DFT results

## CdCl2-type cobalt(II) chloride
optB86b-vdW results
theoretical bandgap energy: 0.2 eV
experiment: optical gap = 3.35 eV (single crystal, charge-transfer absorption edge)

## MgYZn2Hg (I-4m2, No. 119)
r2SCAN-L results
theoretical bandgap energy: 0.0 eV

## BiPdSnO6 (P-31c, No. 163)
HSE results
theoretical bandgap energy: 0.0 eV

## Co7H (R-3m)
GGA-PBEsol results
theoretical bandgap energy: 0.0 eV

## LiBaMnH6 (P-6m2, No. 187)
HSE results
theoretical bandgap energy: 0.0 eV

## LaTaS4 (I41/amd, No. 141)
HSE results
theoretical bandgap energy: 2.5 eV

## Cs2CdPbO4 (P2/m, No. 10)
HSE results
theoretical bandgap energy: 2.2 eV

## GaAl3P3Sb (Amm2)
LAK results
theoretical bandgap energy: 0.7 eV